Calculated properties

La₄Ti₃O₁₂ (space group R3̄, rhombohedral) by DFT-HSE06 -> calculated minimum direct band gap 4.65 eV, D_calc 6.37 g/cm3, signed distance to the hull of all other phases (positive above) 28 meV/atom [experiment: band gap = 3.95 eV (powder, diffuse reflectance onset)]
Rb2KF6 (space group Pm) by DFT-HSE06 -> calculated minimum direct band gap 3.98 eV
VP₃O₉ (space group P2₁2₁2₁, orthorhombic) by DFT-HSE06 -> calculated minimum direct band gap 3.43 eV
CdC10N2H8I2 (space group Cmmm) by DFT-HSE06 -> calculated minimum direct band gap 3.07 eV, calculated E_gap with SO coupling 2.43 eV, calculated direct band gap with SOC 2.90 eV